compound & space group & system & method & computed band gap [eV] & measured \\
\hline
3R-molybdenum disulfide & - & +3% [11-20] uniaxial strain & HSE06+D3(BJ) & 1.26 & - \\
In3PS3 & Pmn21 & - & DFT-HSE06 & 1.78 & - \\
Bi2Sb2Te3Se3 & R3m & - & DFT-HSE06 & 0.54 & - \\
RbNCl & P21/c & - & DFT-HSE06 & 5.60 & - \\
Bi2SrBaO2Te3 & Cm & - & AM05 & 1.19 & - \\
AgCuSn intermetallic & Amm2 & - & DFT (LDA) & 0.00 & - \\
Au3Ag intermetallic & Pmm2 & - & r2SCAN+SOC & 0.00 & - \\
PaPO4F2 & Pmmn & - & DFT-HSE06 & 5.21 & - \\
silver copper fluoride (Ag2CuF4) & Cmce & +1% equibiaxial strain in (001) & DFT-HSE06 & 2.64 & - \\
MoSb4O12 & I4/mmm & - & r2SCAN+U & 2.27 & - \\
orthorhombic OsB2 & Pmmn & at 3 GPa & DFT-PBEsol & 0.00 & OsB2 (orthorhombic, Pmmn) at ambient pressure: band gap = 0 eV (metallic, no gap) \\
YCaPS & R3m & - & DFT-HSE06 & 1.24 & - \\
K2Hg2SbAs & P3m1 & - & DFT-HSE06 & 0.00 & - \\
Al2Cu intermetallic & I41/amd & - & N12-SX & 0.00 & Al2Cu (Al2Cu type, I4/mcm): band gap = 0 eV (a metal, no gap) \\
calcium zinc silicide (Ca2Zn6Si3) & P-62m & - & DFT-r2SCAN & 0.00 & - \\
rubidium magnesium telluride (Rb2MgTe2) & Ibam & - & DFT-HSE06 & 3.10 & - \\